Mg2Cd3STe4 (Cm), Al substituting for Cd (site 1 of 3), 1 in 9 by HSE06 → calculated largest Eg near the Fermi energy 1.940 eV, calculated E_gap (HOMO-LUMO) 0.000 eV
IrSn3S (C2/c, monoclinic) by HSE06 → calculated bandgap energy 0.4 eV
K2NaCrO4 (I-4, tetragonal) by r²SCAN+U → single-crystal elastic constant C11 94.5 GPa, single-crystal elastic constant C12 16.1 GPa, single-crystal elastic constant C13 32.3 GPa, single-crystal elastic constant C33 40.9 GPa, single-crystal elastic constant C44 15.7 GPa, single-crystal elastic constant C66 1.1 GPa
BaMgTe2O7 (Ama2, orthorhombic), chlorine replacing oxygen, 8c site (0.01, 0.34, 0.81) by r²SCAN with HSE06 band edges → spectral width of the emission at T = 300 K (h⁺ capture, initial q = -1) 0.59 eV
Eu(SO4)(OH) (P21/c, monoclinic) by r2SCAN → magnitude of e²qQ/h at the S site 2.52 MHz, max. NQR freq. (S) 1.30 MHz
NaClF4 (I-4m2, tetragonal) by r2SCAN → formation energy -1.4 eV/atom
LaCu2AlSn (P4/nmm, tetragonal) by r2SCAN → N(EF) 0.40 per eV per atom
MnGa2TeO8 (Cmmm, orthorhombic), calculated at 600 K by r²SCAN+U → median mean free path of heat-carrying phonons 21 nm, median vg (heat carriers) 4.1 km s⁻¹, median lifetime of heat-carrying phonons 4.6 ps
MnFeCoGe (P42/mmc) by revTPSS → magnetic moment 1.0 μB/atom [experiment: MnFeCoGe (F-43m): saturation moment per atom = 1.02 μB (polycrystal, 5 K, saturation magnetisation)]
Ho2OSeF2 (P63/m) by r2SCAN → average electronic dielectric constant 4.42
Tl2HgNpBr6 (R3) by r²SCAN+U → ΔE_hull 125 meV per atom, volumetric mass density 5.16 g/cm3
low quartz (SiO2), defect pair of arsenic replacing silicon and phosphorus replacing silicon by PBE0 (remark: the host may rearrange around As_Si–P_Si(0)) → (0/+2) CTL above the VBM 3.20 eV